Computed values

Sc2Fe2Ga2C in C2/m was studied in r²SCAN, where its volume dependence of the magnetic moment, ∂ln m/∂ln V equals 1.21 and its B equals 108 GPa.
Within r²SCAN, Sc3CoNi in Pmmn is found to have an unscreened plasma frequency of 1.40 eV, a v_F,rms of 2.36 ×10⁵ m/s, an electrical resistivity times electron MFP of 70.5 ×10⁻¹⁶ Ω m², a plasma frequency along the direction where it is lowest of 1.00 eV, a max. plasma freq. of 1.82 eV and a resistivity–mean free path product along the best axis of 51.6 ×10⁻¹⁶ Ω m².
Ca2(OH)2IBr in Cm was studied in r²SCAN, where its intralayer electron effective mass equals 0.38 m0, its density of states effective mass for electrons equals 0.36 m0, its effective density of states in the conduction band at room temperature equals 5.5e+18 cm^-3, its energy offset of the second conduction band from the first equals 1.33 eV, its effective mass (holes) equals 1.0 m0 and its hole mass m_h along the layers equals 0.67 m0.
Within r²SCAN, LiRh2Zn3 in Cmmm is found to have a mean net atomic charge of Li from Bader analysis of 0.85 e, a mean net atomic charge of Rh from Bader analysis of -0.71 e and a mean net atomic charge of Zn from Bader analysis of 0.19 e.
Y3NiBSe7 in P6_3 was studied in r²SCAN, where its maximum local magnetic moment equals 1.30 Bohr magnetons, its magnetization equals 0.00 T and its energetic preference for ferromagnetism over the lowest-lying alternative ordering equals -45 meV per magnetic atom.
Conduction-band electrons in beta-Na2S2 was studied in r2SCAN + spin-orbit coupling, where its Seebeck coefficient (1e+18 cm⁻³ doping, 300 K) equals -422 uV/K, its Seebeck coefficient (1e+19 cm⁻³ doping, 300 K) equals -230 uV/K and its Seebeck coefficient (1e+20 cm⁻³ doping, 300 K) equals -79 uV/K.
Within r²SCAN, La6ReO12 in R-3 is found to have an E_hull of 13 meV atom⁻¹, an E_coh of 6.77 eV atom⁻¹, a ρ_calc of 6.61 g/cm^3 and a formation energy with SOC of -3.339 eV atom⁻¹.
TiNiSn in Pnma was studied in r²SCAN, where its volume equals 16.5 Å3/atom. Measurements on TiNiSn (F-43m) find a volume of 17.44 Å³/atom (diffraction).